DFT results

monoclinic C3 Ta2 W2 [C2/m]
functional: PBEsol
lowest optical phonon at the zone centre (negative if imaginary): 113.7 cm⁻¹

monoclinic As1 Se6 Ti2 [C2/m]
functional: r²SCAN+rVV10
field gradient Vzz (Ti): -1.70 ×10²¹ V/m²
field gradient's asymmetry (Ti): 0.57
quadrupole coupling size (Ti): 10.2 MHz
highest NQR line (Ti): 2.11 MHz
field gradient Vzz (As): 4.20 ×10²¹ V/m²
field gradient's asymmetry (As): 0.30

amorphous silicon oxynitride (SiO0.461N1.026)
functional: r²SCAN+rVV10
remark: a learned potential made the glass; this method failed its lab check; its conductivities tend to be low
Allen-Feldman thermal conductivity at 300 K: 1.23 W/(m K)
thermal diffusivity at 300 K: 0.623 mm²/s

Sr2Pt3AgSi4 [P-4m2]
functional: r2SCAN
plasma frequency: 4.55 eV
rms Fermi velocity: 6.07 ×10⁵ m/s
resistivity times mean free path: 15.0 ×10⁻¹⁶ Ω m²
lowest plasma frequency: 2.43 eV
highest plasma frequency: 5.30 eV
resistivity times mean free path along best axis: 11.2 ×10⁻¹⁶ Ω m²

ScTi8N11 [C2/m]
functional: r2SCAN
volume: 10.5 Å³ per atom

Ba4Rh3O10 [P21/c]
functional: r2SCAN
bulk over shear modulus: 2.35
longitudinal sound speed: 4.88 km/s
transverse sound speed: 2.54 km/s
mean sound speed: 2.85 km/s
Debye temperature: 344 K
minimum lattice thermal conductivity: 0.91 W/(m K)

KSnAs [P63mc], electrons
functional: r²SCAN + SOC
remark: The undoped crystal's own electrons and holes change the coefficient by 10 μV/K or more up to 10¹⁸ per cm³ at 900 K, and the second set's often at heavier doping and lower temperature too. Those values hang on the gap, and on giving electrons and holes the same relaxation time. r2SCAN usually makes a gap too narrow. HSE06 gives these bands a gap of 0.87 eV
Seebeck coefficient at 300 K (doping 1e+18 per cm³): -232 μV/K
Seebeck coefficient at 300 K (doping 1e+19 per cm³): -110 μV/K
Seebeck coefficient at 300 K (doping 1e+20 per cm³): -112 μV/K
Seebeck coefficient at 300 K (doping 1e+21 per cm³): -41 μV/K

orthorhombic B4 Ca2 Rh5 [Fmmm]
functional: r2SCAN
shear modulus: 88.5 GPa
Young's modulus: 226 GPa
Poisson ratio: 0.28
density: 7.08 g/cm³
hydrostatic bulk modulus: 169 GPa
universal anisotropy index: 0.27

Gd2CoGe2 [C2/m]
functional: r2SCAN
cohesive energy: 4.84 eV/atom

U3O8 [Cmmm]
functional: r²SCAN+U
energy above hull: 6 meV/atom
density: 8.28 g/cm³
experiment: U3O8 (phase not stated): density = 8.38 g/cm³ (298 K, orthorhombic)

YZr2Al2 [P4/mbm]
functional: r2SCAN
mean interband ε2 from 800 to 2500 nm: 25

a-O-Sc (40 at.% Sc, balance O), Mg(Sc)
functional: HSE06
remark: this method missed its lab check; a learned potential made the glass; only 3 of 6 sites gave a value
standard deviation over sites of the vertical level above valence band (charge 0 to -1): 0.36 eV

Ti7Ge [Pm-3], on the lattice of V7Ge
functional: PET-OMat-S (machine-learned potential)
lowest optical phonon at the zone centre (negative if imaginary): 140.4 cm⁻¹

gamma-trititanium pentaoxide [C2/c]
functional: r²SCAN+U
energy above hull: 14 meV/atom
density: 4.26 g/cm³
experiment: density = 4.35 g/cm³ (γ, monoclinic, X-ray density)

zinc-blende gallium monoarsenide, v(Ga)-mediated Mg(Ga) diffusion, -4 charge state
functional: HSE06
remark: The guest and the vacancy have formal charges of one sign, so they may repel, and be kept together only by the definition; In r2SCAN a form with the empty site further from the guest, or the host further rearranged, lies up to 0.2 eV below the lowest compact form; The r2SCAN search in 216 sites also met a path whose top is at only about 1.8 eV; this method missed its lab check
migration barrier (in all three dimensions): 2.11 eV

cubic F6 Fr2 Tc1 [Fm-3m]
functional: r2SCAN
energy of formation: -2.84 eV per atom

Cs2RbGa9 [I-4m2]
functional: r²SCAN shifted to the HSE06 gap
calculated onset above band gap: 0.23 eV
onset of direct absorption at 10 per μm: 0.95 eV
direct absorption at 589 nm: 62 per μm
efficiency of an ideal solar cell 0.5 μm thick by direct absorption: 13.8 %

tetragonal BaSe3(100)/cubic ZnTe(111)B interface
functional: r²SCAN+rVV10
work of separation: 0.68 J/m²
shortest distance across: 2.42 Å
interface dipole: -0.38 eV

orthorhombic Ag1 Bi1 S4 Zr1 [Imma]
functional: r2SCAN
elastic constant (C11): 99.2 GPa
elastic constant (C12): 38.3 GPa
elastic constant (C13): 46.7 GPa
elastic constant (C22): 89.2 GPa
elastic constant (C23): 59.4 GPa
elastic constant (C33): 93.7 GPa

Mn6O7F5 [P1]
functional: r²SCAN+U shifted to the HSE06 gap
calculated onset above band gap: 0.16 eV
onset of direct absorption at 10 per μm: 2.93 eV
direct absorption at 589 nm: 0.00 per μm
efficiency of an ideal solar cell 0.5 μm thick by direct absorption: 16.9 %

CaCuP [P63/mmc]
functional: r2SCAN
energy of formation: -1.00 eV per atom

trigonal Au3 In1 Ni3 Sn5 [P3m1], neutral Au(Ni) (site 2 of 3), supercell size: 36 atoms, reference: pure elements
functional: mBEEF
remark: doubtful: it includes the strain energy of another functional's geometry
defect formation energy: 0.25 eV

orthorhombic Ge1 O4 Sr3 [Amm2]
functional: HSE06
lowest optical phonon at the zone centre (negative if imaginary): -302.3 cm⁻¹

triclinic Ca3 Ge1 O9 Si2 [P-1]
functional: HSE06
calculated least direct gap: 6.41 eV
calculated band gap with spin-orbit coupling: 6.26 eV

M-type lutetium orthotantalate
functional: HSE06
volume: 11.9 Å³ per atom
experiment: LuTaO4 (P2/c): volume = 11.92 Å³/atom (diffraction)

trigonal I1 K1 O6 Pt1 [P312]
functional: HSE06+BSE
energy of the lowest bright exciton: 2.774 eV

β-CsCoO2
functional: r²SCAN+U
remark: has imaginary modes
most imaginary phonon frequency: -52 cm-1
highest phonon frequency: 804 cm-1

hexagonal Ba1 Bi5 Ti3 [P6/mmm]
functional: r²SCAN+rVV10
energy of formation: -0.47 eV per atom

orthorhombic Cl3 F1 Hg1 Tl2 [Immm]
functional: r²SCAN+rVV10
hole mass (along b): 0.34 m_e
hole mass (along a): 0.59 m_e
hole mass (along c): 14 m_e

monoclinic Hg1 Pb1 Sn2 Te4 [P2/m]
functional: r2SCAN
density of states within about 0.4 eV of the Fermi level: 0.339 states/eV per atom

tetragonal Ge2 La1 Ni1 Rh1 [P4/nmm]
functional: r2SCAN
permittivity at 633 nm (ε1): 3.7
permittivity at 633 nm (ε2): 17

tetragonal Cu1 La1 Mg1 Si2 [I-4m2]
functional: r2SCAN
mean Bader basin volume (La): 22.3 Å³
mean Bader basin volume (Mg): 5.8 Å³
mean Bader basin volume (Cu): 17.3 Å³
mean Bader basin volume (Si): 25.0 Å³